Task: estimate the optB88-vdW result for V2Pt2Se5Te3 in P3m1 (on the lattice of Ta2Pt2Se5Te3).
Answer: magnetic moment per atom 0.2 μB/atom

Task: estimate the GFN1-xTB (tight binding) result for platinum nickel silicide (PtNi2Si4) in R-3m, no. 166 (remark: without LO-TO splitting).
Answer: highest optical phonon frequency at Γ 288 cm^-1

Task: estimate the DFT (r2SCAN) result for the (20-1) Sb2O5 surface in C2/c, no. 15 (top layer O (out of 3 O), then half a layer of Sb, O, 2 O (out of 3 O) and O, from the bulk band edges) (remark: The electron affinity lies outside the usual range, so it may be wrong).
Answer: surface ionization potential 10.5 eV

Task: estimate the r2SCAN+rVV10 with HSE06 band edges result for a NaCl-type KI(110)/monoclinic As2Te3(001) stack.
Answer: VBO (film relative to the substrate) -1.76 eV and CBO (film relative to the substrate) 2.29 eV

Task: estimate the DFT (r2SCAN) result for niobium cobalt aluminum germanide (Nb3CoAl3Ge2) in P-62m, no. 189.
Answer: reflectivity for light of wavelength 450 nm 49 %, reflectivity for light of wavelength 550 nm 57 %, reflectivity for light of wavelength 633 nm 57 % and reflectivity for light of wavelength 650 nm 56 %

Q: What does DFT (r2SCAN) give for lanthanum iridium phosphide (LaIr2P) in P6_222, no. 180?
A: The average interband ε₂ between 800 and 2500 nm is 18.

Q: What does r2SCAN+rVV10 with HSE06 band edges give for a vacant Bi site in Na-Bi compound Na3Bi in P-3c1, no. 165 (in the growth that favours it most) (remark: further charges may be stable)?
A: The formation energy for E_F in the middle of the band gap is -0.19 eV.

Q: What does DFT (r2SCAN) give for the Nb-Sn compound NbSn3 in Imm2, no. 44?
A: The interband ε_2 at 3 eV is 27 and the interband ε_2 at 5 eV is 8.7.

Task: estimate the r2SCAN+U+rVV10 shifted to the HSE06 gap result for K6V3Cl14 in P3.
Answer: calculated onset energy in excess of the band gap E_g 0.24 eV, photon energy hν at the 10 per micron onset of direct absorption 5.16 eV, direct absorption coefficient at 589 nm 0.00 per μm and limiting efficiency of a 0.5-micrometre-thick solar cell based on the direct absorption spectrum 8.2 %

As measured, BaCa2(CO3)2F2 (Cmcm) has a volume of 13.27 Å³/atom (diffraction).
Q: What does hybrid DFT (HSE06) give for BaCa2(CO3)2F2 in Cmcm, no. 63?
A: The average volume per atom is 13 A^3/atom.

Q: What does DFT (r2SCAN) give for Y2Os2Ge2B in C2/m, no. 12?
A: The (ρλ)_max (worst transport axis) is 45.6 ×10⁻¹⁶ Ω m².

Task: estimate the WC result for rubidium gold hydride (Rb2AuH5) in I4mm, no. 107 (+3.6% biaxial strain in the (001) plane).
Answer: lowest optical phonon frequency at Γ (imaginary shown as negative) 59.55 cm^-1

Q: What does DFT (r2SCAN) give for Zn(AsF6)F in Imma, no. 74?
A: The average frequency weighted by the Zn partial VDOS is 177 cm^-1, the average frequency weighted by the As partial VDOS is 348 cm^-1 and the average frequency weighted by the F partial VDOS is 343 cm^-1.

Task: estimate the DFT (r2SCAN) result for a statistically disordered mixed crystal of Cu3V1.5P0.5O8 in P-1, no. 2.
Answer: heat of formation -1.7 eV per atom

Q: What does r2SCAN + SOC give for the W-Co-Pt compound WCoPt6 in C2/m, no. 12?
A: The m_orb(W) for M ∥ b is -0.005 Bohr magnetons.

Q: What does DFT (r2SCAN) give for the Mg-Ni-Ga compound Mg3Ni4Ga in I4/mmm, no. 139?
A: The average volume of magnesium atoms by Bader partitioning is 5.2 Å³, the average volume of nickel atoms by Bader partitioning is 18.8 Å³ and the average volume of gallium atoms by Bader partitioning is 14.3 Å³.

Q: What does r2SCAN+rVV10 shifted to the HSE06 gap give for cesium bismuth oxide (Cs3BiO4) in Imm2, no. 44?
A: The photon energy hν at the 1 per micron onset of direct absorption is 3.70 eV, the calculated onset energy in excess of the band gap E_g is 0.06 eV, the photon energy hν at the 10 per micron onset of direct absorption is 4.03 eV, the direct absorption coefficient at 589 nm is 0.00 per μm and the limiting efficiency of a 0.5-micrometre-thick solar cell based on the direct absorption spectrum is 0.6 %.

Q: What does hybrid DFT (HSE06) give for Fd-3m Si(110) on I-42d ZnGeAs2(110) (remark: not checked against measurements)?
A: The VBO (film relative to the substrate) is -0.29 eV and the CBO (film relative to the substrate) is -0.21 eV.

Q: What does DFT (r2SCAN) give for tantalum niobium germanide (Ta2NbGe) in Cmcm, no. 63?
A: The optical absorption per unit volume of a small spherical particle in water between 400 and 700 nm is 12 μm²/μm³ and the optical absorption per unit volume of a small spherical particle in water between 700 and 1350 nm is 4.4 μm²/μm³.

Task: estimate the r2SCAN+rVV10 result for trigonal PtSe2(0001) on cubic Rb2Se(111).
Answer: shortest nearest-neighbor distance across the interface 3.30 angstrom and interface dipole 1.89 eV

Q: What does DFT (r2SCAN) give for Rh(SO4)F in P-1?
A: The heat of formation is -1.3 eV per atom.

Task: estimate the DFT (r2SCAN) result for the (100) surface plane of Co-Al compound CoAl3 in P4_2/mnm, no. 136 (9.3 Å film).
Answer: surface energy per unit area 2.1 J m-2

Task: estimate the DFT (r2SCAN) result for the Y-Mg-Pt compound YMg4Pt15 in P4/mmm, no. 123.
Answer: average volume of yttrium atoms by Bader partitioning 11.9 Å³, average volume of magnesium atoms by Bader partitioning 4.9 Å³ and average volume of platinum atoms by Bader partitioning 18.7 Å³

Task: estimate the DFT (r2SCAN) result for the Hf-Cu-Ga compound Hf2CuGa3 in R-3m, no. 166.
Answer: (ρλ)_max (worst transport axis) 17.9 ×10⁻¹⁶ Ω m²

Task: estimate the DFT (r2SCAN) result for titanium iron boride (Ti2FeB2) in P4/mbm, no. 127.
Answer: zz component of the Ti electric-field-gradient tensor in its principal axis system -2.50 ×10²¹ V/m², electric field gradient asymmetry η at the titanium nucleus 0.20, magnitude of the Ti quadrupole coupling constant 14.9 MHz, highest pure quadrupole resonance frequency of titanium 3.18 MHz, zz component of the Fe electric-field-gradient tensor in its principal axis system 2.80 ×10²¹ V/m² and electric field gradient asymmetry η at the iron nucleus 0.07

Q: What does r2SCAN+rVV10 give for orthorhombic Ir3Si4(100) on cubic TlBr(100) (remark: this method failed a lab check: work of separation)?
A: The ideal work of separation is 0.77 J m-2.

Q: What does hybrid DFT (HSE06) give for yttrium platinum iodide (Y6PtI10) in P-1, no. 2?
A: The calculated band gap is 1.1 eV.

Task: estimate the DFT (r2SCAN) result for lithium palladium rhodium oxide (LiPdRhO4) in Imma, no. 74.
Answer: E_hull 14 meV atom⁻¹, E_coh per atom 4.32 eV per atom and mass per unit volume 6.01 g/cm^3

Q: What does DFT (r2SCAN) give for the Sc-Cu-Ga compound Sc2Cu2Ga3 in Cmcm, no. 63?
A: The CIELAB lightness L* is 79, the CIELAB a* (+ red, − green) is -3, the b* (CIELAB color) is 11 and the C* (CIELAB color) is 12.

Task: estimate the DFT (r2SCAN) result for In3Ga3Sn in R-3.
Answer: interband ε_2 at 3 eV 6.6 and interband ε_2 at 5 eV 1.6

Q: What does HSE06 + SOC give for holes in ordered Mg0.25Hg0.75Se in I-42m, no. 121?
A: The maximum PF/τ at 300 K is 6.7 ×10¹⁰ W/(m K² s), the maximum PF/τ at 600 K is 25 ×10¹⁰ W/(m K² s) and the maximum PF/τ at 900 K is 48 ×10¹⁰ W/(m K² s).

When BaS (Fm-3m) is measured, the smallest direct gap is 3.94 eV (NaCl type, single crystal, 2 K, direct gap at X point), the band gap is 3.81 eV (NaCl structure, 2 K, indirect, X-Gamma) and the density is 4.25 g/cm³.
Task: estimate the hybrid DFT (HSE06) result for rock-salt BaS in Fm-3m.
Answer: calculated min. direct gap 3.27 eV, calculated E_g (with SOC) 3.08 eV, mass per unit volume 4.27 g/cm^3 and E_hull (compound itself excluded from the hull) -324 meV atom⁻¹